DFT results

Crystal; Symmetry; Case; Theory; Remark; Result; experiment
Ba2O6SrTe; R-3; -; a hybrid's calculation of manganese's light (HSE06 ΔSCF on r2SCAN+U's structure, scaled to measurement); -; energy of Mn²⁺'s emission 2.385 eV; -
F7InK3; Cm; -; r2SCAN shifted to the HSE06 gap; -; "onset of direct absorption at 1 per μm 3.44 eV; calculated onset above band gap 0.04 eV; onset of direct absorption at 10 per μm 3.55 eV; direct absorption at 589 nm 0.00 per μm; efficiency of an ideal solar cell 0.5 μm thick by direct absorption 1.5 %"; -
BSb; F-43m; -; HSE06+D3; -; "calculated least direct gap 3.75 eV; calculated band gap with spin-orbit coupling 1.08 eV; density 6.39 g/cm³; energy above competing phases 282 meV/atom"; -
CaMgO4Zn2; Cmc21; -; DFT-r2SCAN; -; energy of formation -2.27 eV per atom; -
NaCa2IO6; P21/c; partner: Ag(001), face: (0 0 1); r2SCAN+rVV10; -; "work of adhesion to Ag(001) by r2SCAN+rVV10 0.65 J/m²; wetting ratio with Ag(001) by r2SCAN+rVV10 0.25; energy of the interface with Ag(001) by r2SCAN+rVV10 2.03 J/m²"; -
C12H12Dy2N2O16; P-1; -; r2SCAN+rVV10; -; "hole mass (at 19° from [1−10]) 5.0 m_e; hole mass (at 25° from a) 6.4 m_e; hole mass (at 10° from the normal to the ab plane) 19 m_e"; -
cubic O2Sn; Pa-3; +2.25% shear strain between [110] and [001]; rigid-ion Morse (force field); -; "energy relative to the unstrained cell 2.139 meV/atom; shear stress 2.734 GPa"; -
YFe; Cmcm; -; DFT-r2SCAN; -; volume 22.1 Å³ per atom; -
Ca2MoNi3P4; P-4m2; -; DFT-r2SCAN; -; energy of formation -0.85 eV per atom; -
Sn3(P2O7)2; P-1; -; r2SCAN+rVV10; -; "mean Bader basin volume (Sn) 19.4 Å³; mean Bader basin volume (P) 2.8 Å³; mean Bader basin volume (O) 15.3 Å³"; -
amorphous Ni0.48Mo0.22Si0.21P0.09 alloy; -; -; DFT-r2SCAN; a learned potential made the glass; "density 7.894 g/cm³; mean coordination 11.723; mean bond length 2.569 Å; formation energy -0.307 eV/atom"; -
Ge4NdNi2Sr; Amm2; -; DFT-r2SCAN; 4f moments left out; net moment 0.00 μB per atom; -
Zn2Mo3O8; P63mc; (10-10) surface, ending in 2 O over Zn2O2; r2SCAN+U; -; "filled surface states above valence top 1.28 eV; tensile surface stress averaged over directions -1.4 N/m"; -
LiPt4PdSb; P4/mmm; -; SCAN; -; density of states within about 0.2 eV of the Fermi level 0.580 states/eV per atom; -
4H-SiC–Hf0.5Y0.5O1.5N0.17 interface; -; -; r2SCAN with hybrid band edges; "a learned potential made the glass; this method failed a lab check: barrier for electrons"; electron barrier 0.481 eV; -
Ti2MoNi; P4/mmm; -; DFT-HSE06; doubtful; mean Fermi velocity 4.139 10⁵ m/s; -
CaGe6Rh3; Cmcm; -; DFT-r2SCAN; -; "field gradient Vzz (Ca) -1.28 ×10²¹ V/m²; field gradient's asymmetry (Ca) 0.34; quadrupole coupling size (Ca) 1.27 MHz; highest NQR line (Ca) 0.268 MHz"; -
rock-salt NiO (100)/tetragonal RbN3 (112) junction; -; -; r2SCAN+rVV10; -; "work of separation 0.629 J/m²; shortest distance across 2.12 Å; interface dipole 1.57 eV"; -
PdRh3; P4/mmm; -; DFT-r2SCAN; -; resistivity times mean free path along worst axis 5.50 ×10⁻¹⁶ Ω m²; -
triclinic K2Mo4O13; -; -; DFT-r2SCAN; -; volume 15.0 Å³ per atom; volume 14.75 Å³/atom (diffraction)
K2PbCu(NO2)6; Fmmm; -; DFT-r2SCAN; -; bulk modulus 35 GPa; -
GeS2Sr2Te2; P21/m; hole carriers; HSE06 with spin–orbit coupling; -; "Seebeck coefficient at 900 K (doping 1e+18 per cm³) 533 μV/K; Seebeck coefficient at 900 K (doping 1e+19 per cm³) 363 μV/K; Seebeck coefficient at 900 K (doping 1e+20 per cm³) 182 μV/K; Seebeck coefficient at 900 K (doping 1e+21 per cm³) 56 μV/K"; -
LiTi7Al24; P4/mmm; -; DFT-r2SCAN; -; net moment 0.00 μB per atom; -
OYb; Fm-3m; -; DFT-HSE06; -; calculated band gap 0.63 eV; OYb (Fm-3m): band gap 0.25 eV (film, optical absorption)
cubic CaCl3Cs; -; -; DFT-PBEsol; -; bulk modulus 27 GPa; bulk modulus 25.3 GPa (cubic perovskite, 290 K, high-pressure neutron powder diffraction)
YNi2Ga5; Immm; -; DFT-PBEsol; -; "density 7.32 g/cm³; energy above competing phases 43 meV/atom; states at Fermi level 0.30 per eV per atom"; -
MgFeGa; P4/nmm; -; DFT-r2SCAN; -; states at the Fermi level 0.59 per eV per atom; -
ZrIr2Pd; P4/mmm; -; DFT-r2SCAN; -; energy of formation -0.73 eV per atom; -
Zr3BeB5; Amm2; -; DFT-r2SCAN; -; "energy given off on taking up solid Mg 0.00 eV per Mg atom; mass that the first step takes up as Mg 0.0 %"; -
AtBrMg; C2/m; -; DFT-HSE06; -; "calculated least direct gap 3.55 eV; calculated band gap with spin-orbit coupling 2.78 eV; calculated least direct gap with spin-orbit coupling 2.78 eV"; -
BiS6Sc3; P21/m; at 600 K; DFT-r2SCAN; -; "cubic forces at classical thermal displacements percent of harmonic 24; four phonon percent of heat carrying phonons scattering 18; tunnelling percent of conductivity 47"; -
Ti2N (111)–Rh (111) interface; -; -; r2SCAN+rVV10; -; spacing 2.11 Å; -